## V$_2$CdMgO$_7$ in #5
GGA-PBEsol results
average Grüneisen parameter at 300 K: 0.511
isobaric heat capacity at 300 K: 206.1 J/(mol K)
entropy at 298.15 K: 237.5 J/(mol K)

## Cd2V2O7 in C2/m
GGA-PBEsol results
average Grüneisen parameter at 300 K: 0.441
isobaric heat capacity at 300 K: 210.8 J/(mol K)
entropy at 298.15 K: 257.1 J/(mol K)
expt.: heat capacity = 223 J/(mol K) (320 K, differential scanning calorimetry)